r2SCAN run on BaHf15O31 (P1) finished: energy above hull (E_hull) = 84 meV per atom, cohesive energy = 7.65 eV/atom, theoretical density = 10.1 g/cm³, E_form (SOC) = -3.697 eV/atom
r2SCAN+rVV10 run on Rb2Ag3Cl5 (C2/m) finished: energy above hull (E_hull) = 3 meV per atom, cohesive energy = 3.09 eV/atom, theoretical density = 4.33 g/cm³
r2SCAN+rVV10 run on C7H4AgNO2S2 (P2_1/c) finished: energy above hull (E_hull) = 299 meV per atom, cohesive energy = 5.01 eV/atom, theoretical density = 2.53 g/cm³
r2SCAN+rVV10 run on K3CrPu2Te6 (C2/m) finished: energy above hull (E_hull) = 41 meV per atom, cohesive energy = 3.61 eV/atom, theoretical density = 5.75 g/cm³, E_form (SOC) = -1.182 eV/atom
r2SCAN run on Ba3O(CO4) (I4/mcm) finished: energy above hull (E_hull) = 57 meV per atom, cohesive energy = 5.63 eV/atom, theoretical density = 6.04 g/cm³
r2SCAN+rVV10 run on KAgSiAs2 (Cmme) finished: energy above hull (E_hull) = 75 meV per atom, cohesive energy = 3.27 eV/atom, theoretical density = 4.01 g/cm³
r2SCAN run on LiCeAgSe3 (P21/m) finished: energy above hull (E_hull) = 57 meV per atom, cohesive energy = 3.96 eV/atom, theoretical density = 6.19 g/cm³
r2SCAN+U run on BaFe4Ti2O11 (C2/c) finished: energy above hull (E_hull) = 34 meV per atom, theoretical density = 5.25 g/cm³
r2SCAN run on RbK3(SO4)2 (P-3m1) finished: energy above hull (E_hull) = 49 meV per atom, cohesive energy = 4.28 eV/atom, theoretical density = 2.69 g/cm³
r2SCAN+rVV10 run on RbCdSnBr5 (C2/c) finished: energy above hull (E_hull) = 77 meV per atom, cohesive energy = 2.79 eV/atom, theoretical density = 4.05 g/cm³, E_form (SOC) = -1.150 eV/atom
r2SCAN+rVV10 run on C6H2K2N2O4 (Pnma) finished: energy above hull (E_hull) = 158 meV per atom, cohesive energy = 5.42 eV/atom, theoretical density = 2.16 g/cm³
r2SCAN+rVV10 run on C13H15N3O8 (P-1) finished: energy above hull (E_hull) = 184 meV per atom, cohesive energy = 4.92 eV/atom, theoretical density = 1.64 g/cm³
r2SCAN run on PbGe2O6 (P-31m) finished: energy above hull (E_hull) = 5 meV per atom, cohesive energy = 4.61 eV/atom, theoretical density = 7.67 g/cm³, E_form (SOC) = -1.508 eV/atom
r2SCAN run on HfH2Se (R3m) finished: energy above hull (E_hull) = 0.0 meV per atom, cohesive energy = 4.26 eV/atom, theoretical density = 9.00 g/cm³, E_form (SOC) = -0.867 eV/atom
r2SCAN+rVV10 run on KCd5Cl11 (C2/m) finished: energy above hull (E_hull) = 74 meV per atom, cohesive energy = 2.76 eV/atom, theoretical density = 3.69 g/cm³
r2SCAN+U run on Li2Fe4O3F8 (P-1) finished: energy above hull (E_hull) = 52 meV per atom, theoretical density = 3.70 g/cm³
r2SCAN+U run on AlWO4 (Cmmm) (remark: Two compounds that might be among its lowest competing phases, W8O21 (from the Materials Project, space group Pbam, with 116 atoms in its primitive cell) and W25O73 (from the Materials Project, space group P2/c, with 196 atoms in its primitive cell), went uncalculated, so the energy above the hull may be too low) finished: energy above hull (E_hull) = 7 meV per atom
r2SCAN+U run on CoF3 (C2/c) finished: energy above hull (E_hull) = 0.0 meV per atom, theoretical density = 4.01 g/cm³ [experiment: CoF3 (hexagonal, R-3c): density = 3.88 g/cm³]
r2SCAN run on LiBa2AgH6 (Fm-3m) finished: energy above hull (E_hull) = 36 meV per atom, cohesive energy = 2.72 eV/atom, theoretical density = 4.87 g/cm³
r2SCAN+rVV10 run on Cs2US4 (I4/mmm) finished: energy above hull (E_hull) = 0.0 meV per atom, cohesive energy = 4.37 eV/atom, theoretical density = 4.54 g/cm³, E_form (SOC) = -1.549 eV/atom
r2SCAN+U run on mullite-type YMn2O5 finished: energy above hull (E_hull) = 0.0 meV per atom, theoretical density = 5.28 g/cm³
r2SCAN+rVV10 run on CdC12N2H10Br2 (P-1) finished: energy above hull (E_hull) = 191 meV per atom, cohesive energy = 4.92 eV/atom, theoretical density = 2.47 g/cm³
r2SCAN+rVV10 run on Ga2S3 (Cm) finished: energy above hull (E_hull) = 21 meV per atom, cohesive energy = 3.85 eV/atom, theoretical density = 3.34 g/cm³ [experiment: Ga2S3 (Cc): cohesive energy = 3.92 eV per atom (heats of formation), density = 3.6 g/cm³]
r2SCAN+rVV10 run on AgCl3 (R-3m) finished: energy above hull (E_hull) = 105 meV per atom, cohesive energy = 2.15 eV/atom, theoretical density = 3.51 g/cm³
r2SCAN+rVV10 run on C17H15BrN2O3 (P-1) finished: energy above hull (E_hull) = 284 meV per atom, cohesive energy = 5.01 eV/atom, theoretical density = 1.61 g/cm³
r2SCAN run on BaZn2Hf2O7 (I4/mmm) finished: energy above hull (E_hull) = 95 meV per atom, cohesive energy = 6.06 eV/atom, theoretical density = 8.01 g/cm³, E_form (SOC) = -2.921 eV/atom
r2SCAN+rVV10 run on C10H14Cl4 (P2_1) finished: energy above hull (E_hull) = 111 meV per atom, cohesive energy = 4.29 eV/atom, theoretical density = 1.57 g/cm³
r2SCAN+rVV10 run on RbTlAgCl6 (C2) finished: energy above hull (E_hull) = 54 meV per atom, cohesive energy = 2.70 eV/atom, theoretical density = 3.66 g/cm³, E_form (SOC) = -1.112 eV/atom
r2SCAN run on La6MgGe2S14 (P3) finished: energy above hull (E_hull) = 0.0 meV per atom, cohesive energy = 5.19 eV/atom, theoretical density = 4.40 g/cm³
r2SCAN+rVV10 run on Cs2KGaSb2 (Ibam) finished: energy above hull (E_hull) = 1 meV per atom, cohesive energy = 2.43 eV/atom, theoretical density = 4.27 g/cm³, E_form (SOC) = -0.585 eV/atom
r2SCAN run on CsEuP4O12 (P2_1/c) finished: energy above hull (E_hull) = 0.0 meV per atom, cohesive energy = 5.37 eV/atom, theoretical density = 3.96 g/cm³
r2SCAN run on Rb2NpO3 (Cmc2_1) finished: energy above hull (E_hull) = 10 meV per atom, cohesive energy = 4.89 eV/atom, theoretical density = 5.83 g/cm³, E_form (SOC) = -2.507 eV/atom